DFT results

| Crystal | Symmetry | lab value | Functional | Result |
|---|---|---|---|---|
| K2ZrF6 | P-62m | - | DFT-PBEsol | c33 131.8 GPa; c44 18.50 GPa; Hill-averaged Poisson ratio 0.298; polycrystalline longitudinal sound velocity 4.834 km s⁻¹; vt (polycrystal) 2.593 km s⁻¹; elastic-constant Debye temperature TD 360.0 K |
| tetragonal Cs₂GeCl₄Br₂ | I4/mmm, #139 | - | DFT-PBEsol | c33 15.07 GPa; c44 7.33 GPa; Hill-averaged Poisson ratio 0.265; polycrystalline longitudinal sound velocity 2.250 km s⁻¹; vt (polycrystal) 1.273 km s⁻¹; elastic-constant Debye temperature TD 134.2 K |
| rhombohedral thallium arsenic selenide | R3m, #160 | C33 = 37.2 GPa (acoustic velocity), C44 = 8.15 GPa (acoustic velocity) | vdW-DF-cx | c33 36.8 GPa; c44 8.7 GPa; c66 8.4 GPa |
| tetragonal SrYGa₄ | I4̄m2, #119 | - | DFT-PBEsol | c33 148.8 GPa; c44 45.47 GPa; Hill-averaged Poisson ratio 0.244; polycrystalline longitudinal sound velocity 4.546 km s⁻¹; vt (polycrystal) 2.646 km s⁻¹; elastic-constant Debye temperature TD 311.2 K |
| SrCuRuGe2 | I-4m2 | - | DFT-PBEsol | c33 97.90 GPa; c44 61.04 GPa; intraband plasma frequency ωp (isotropic average) 3.907 eV; bare in-plane plasma frequency ωp,ab 4.181 eV; free-carrier plasma energy in the c direction 3.291 eV; direction-averaged resistivity scaling figure of merit (ρ0λ) 13.76 10⁻¹⁶ Ω m² |
| LiBaTlSb2 | I-4m2 | - | DFT-PBEsol | c33 67.67 GPa; c44 5.39 GPa; Hill-averaged Poisson ratio 0.365; polycrystalline longitudinal sound velocity 2.733 km s⁻¹; vt (polycrystal) 1.260 km s⁻¹; elastic-constant Debye temperature TD 136.1 K |
| rhombohedral Mg₂PH | R3̄m, #166 | - | vdW-DF | c33 95.39 GPa; c44 14.35 GPa; Hill-averaged Poisson ratio 0.262; polycrystalline longitudinal sound velocity 7.010 km s⁻¹; vt (polycrystal) 3.983 km s⁻¹; elastic-constant Debye temperature TD 474.6 K |
| Ta₂AlC MAX phase | P6₃/mmc, #194 | - | vdW-DF3-opt2 | c33 334 GPa; c44 156 GPa; c66 114 GPa |
| orthorhombic barium magnesium fluoride | Cmc2₁, #36 | - | BLYP | c33 90.5 GPa; c44 18.2 GPa; c66 27.3 GPa |
| monoclinic lead chromate | P2₁/c, #14 | - | r2SCAN0 | c33 62.6 GPa; c44 27.9 GPa; c66 17.8 GPa |
| sillenite Bi₁₂TiO₂₀ | - | C44 = 24 GPa (295 K) | rVV10 | c33 120 GPa; c44 24.4 GPa; c66 24.4 GPa |
| tetragonal Pd₅Au | P4/mmm, #123 | - | DFT-r2SCAN | c33 202.5 GPa; c44 67.49 GPa; Hill-averaged Poisson ratio 0.397; polycrystalline longitudinal sound velocity 4.210 km s⁻¹; vt (polycrystal) 1.740 km s⁻¹; elastic-constant Debye temperature TD 235.9 K |